At the r2SCAN level, MoTcRh<sub>2</sub> (P4/mmm, no. 123) shows a volume of 14.2 Å^3/atom.
At the r2SCAN level, metallic silver (Ag) (Fm-3m, no. 225) shows an average v<sub>F</sub> of 14.65 10⁵ m/s.
At the HSE06 level, α-tetraphosphorus tetrasulfide shows a theoretical E<sub>gap</sub> of 2.93 eV.
At the r²SCAN+U level, CsCrF<sub>4</sub> (C2/c, no. 15) shows a volume of 19.2 Å^3/atom. Measurements on CsCrF4 (P-62m) find a volume of 17.28 Å³/atom (293 K, diffraction).